Simulation summary

tetragonal AuGa2YZn (space group I-4m2) by r²SCAN → unscreened plasma frequency 5.99 eV, vF,rms 8.92 ×10⁵ m/s, product of electrical resistivity ρ and carrier mean free path λ 12.8 ×10⁻¹⁶ Ω m², ωp,min 5.52 eV, Drude plasma energy (maximum over directions) 6.84 eV, ρλ product along the best axis 9.69 ×10⁻¹⁶ Ω m²
tetragonal Cu6NbS8Ta (space group P-4m2) by r²SCAN → NLO coefficient d_powder 6.02 pm/V, maximum second-order NLO coefficient d for co-polarized fundamental and SH waves 8.23 pm/V, Miller's delta 0.049 pm/V
tetragonal AlCu3S4 (space group I-42m), under uniaxial strain of +1.5% in the [001] direction by PET-MAD-S 1.6 (machine-learned potential) → softest optical mode frequency at q = 0 (negative if unstable) 94.13 1/cm
La2MnO2Se2 (space group P-4m2) by r²SCAN → La 5d orbital occupancy per atom 1.3, barycentre of the filled part of the La 5d band referenced to the valence band edge Ev -2.94 eV, La 4f orbital occupancy per atom 0.2, barycentre of the filled part of the La 4f band referenced to the valence band edge Ev -2.08 eV, Mn 3d orbital occupancy per atom 5.4, barycentre of the filled part of the Mn 3d band referenced to the valence band edge Ev -2.29 eV
hexagonal C2InTeTi4 (space group P-6m2) by r²SCAN → density of states at the Fermi level with spin-orbit coupling 0.29 per eV per atom
cubic Ba3GeO (space group Pm-3m) by PBEsol+D3 → volume per atom 29.8 Å^3/atom
tetragonal As2O4Zn (space group P4_2/mbc) by HSE → volume per atom 14.5 Å^3/atom [experiment: As2O4Zn (P21/c): volume = 14.33 Å³/atom (diffraction)]
monoclinic Cr2N5Zr3 (space group C2/m), (100) facet, 8.8 Å thick by GGA-PBEsol → D(E) averaged from about 0.2 eV below to about 0.2 eV above EF 0.386 states/eV per atom, spin polarization around the Fermi energy 0.73 %, largest local spin magnetic moment μ_spin 2.365 μB
monoclinic F4InO2 (space group C2/m) by r²SCAN+rVV10 → C11 169 GPa, C12 56.6 GPa, C13 35.6 GPa, C22 164 GPa, C23 26.3 GPa, C33 143 GPa
cubic H6Na2Pt (space group Fm-3m), Li incorporated on the Na sublattice, atomic chemical potentials pinned by the products of host decomposition by r²SCAN with HSE06 band edges (remark: further charges may be stable) → charge-state 0 formation energy (EF at the VB maximum) 0.42 eV
tetragonal NbSc4Si4V3 (space group I-42m) by r²SCAN → formation energy from the elements -0.69 eV/atom
tetragonal HfNbRuZn (space group I4/mmm) by MS-PBEl → volume per atom 16.5 Å^3/atom